Simulation summary

When Nb2Si (P-62m, hexagonal) is calculated with r2SCAN, the shear modulus is 69.1 GPa, the Young's modulus is 185 GPa, the Poisson ratio is 0.34, the density is 7.19 g/cm³, the hydrostatic bulk modulus is 194 GPa and the universal anisotropy index is 0.69. When KAgZrTe3 (Cmcm) is calculated with r²SCAN+rVV10, the shear modulus is 18 GPa and the Young's modulus is 46 GPa. When GaRhO3 (R-3) is calculated with r2SCAN, the shear modulus is 92.0 GPa, the Young's modulus is 244 GPa, the Poisson ratio is 0.33, the density is 7.19 g/cm³, the hydrostatic bulk modulus is 234 GPa and the universal anisotropy index is 0.94. We ran r2SCAN on ZnCoFeTa (F-43m, cubic) and found that its shear modulus is 94.3 GPa, its Young's modulus is 238 GPa, its Poisson ratio is 0.26, its density is 11.5 g/cm³, its hydrostatic bulk modulus is 168 GPa and its universal anisotropy index is 0.60. Experimentally, SrSe (Fm-3m) has a density of 4.544 g/cm³ and a bulk modulus of 45 GPa (powder, high-pressure X-ray diffraction). We ran r²SCAN+rVV10 on rock-salt strontium selenide (Fm-3m, cubic) and found that its shear modulus is 30.9 GPa, its Young's modulus is 76.0 GPa, its Poisson ratio is 0.23, its density is 4.55 g/cm³, its hydrostatic bulk modulus is 46.7 GPa and its universal anisotropy index is 0.68. When HgCuSe2 (I-42d, tetragonal) is calculated with r2SCAN, the shear modulus is 13 GPa and the Young's modulus is 36 GPa. We ran r2SCAN on AcLiNH (P4/nmm, tetragonal) and found that its shear modulus is 45.4 GPa, its Young's modulus is 112 GPa, its Poisson ratio is 0.23, its density is 7.17 g/cm³, its hydrostatic bulk modulus is 68.7 GPa and its universal anisotropy index is 0.52. When Ag6SiO8S (I4_1/amd, tetragonal) is calculated with r2SCAN, the shear modulus is 23.3 GPa, the Young's modulus is 64.2 GPa, the Poisson ratio is 0.38, the density is 6.39 g/cm³, the hydrostatic bulk modulus is 85.4 GPa and the universal anisotropy index is 0.36. When Sr6NaO6F (R-3, rhombohedral) is calculated with r2SCAN, the shear modulus is 48 GPa and the Young's modulus is 121 GPa. We ran r2SCAN on Ni6SiAs (P4/mmm) and found that its shear modulus is 95.1 GPa, its Young's modulus is 250 GPa, its Poisson ratio is 0.31, its density is 8.76 g/cm³, its hydrostatic bulk modulus is 221 GPa and its universal anisotropy index is 0.12. We ran r²SCAN+rVV10 on CuAu-I ordered In0.5Ga0.5As (P-4m2, tetragonal) and found that its shear modulus is 36 GPa and its Young's modulus is 92 GPa. We ran r2SCAN on CuAl2-type diiron boride and found that its shear modulus is 138 GPa. Measurements on PdBi (sobolevskite, P63/mmc) find a density of 11.88 g/cm³ (X-ray density). We ran r2SCAN on PdBi (P21/c) and found that its shear modulus is 24.9 GPa, its Young's modulus is 68.9 GPa, its Poisson ratio is 0.38, its density is 12.2 g/cm³, its hydrostatic bulk modulus is 98.0 GPa and its universal anisotropy index is 0.44. We ran r2SCAN on Rh2LaSbAs (P4/nmm, tetragonal) and found that its shear modulus is 47.8 GPa, its Young's modulus is 128 GPa, its Poisson ratio is 0.34, its density is 8.87 g/cm³, its hydrostatic bulk modulus is 129 GPa and its universal anisotropy index is 0.21. We ran r2SCAN on WTi3C4 (P6_3/mmc, hexagonal) and found that its shear modulus is 218 GPa and its Young's modulus is 526 GPa. When CrLiGe2O6 (C2/c, monoclinic) is calculated with r²SCAN+U, the shear modulus is 58.5 GPa, the Young's modulus is 151 GPa, the Poisson ratio is 0.29, the density is 4.47 g/cm³, the hydrostatic bulk modulus is 116 GPa and the universal anisotropy index is 0.57.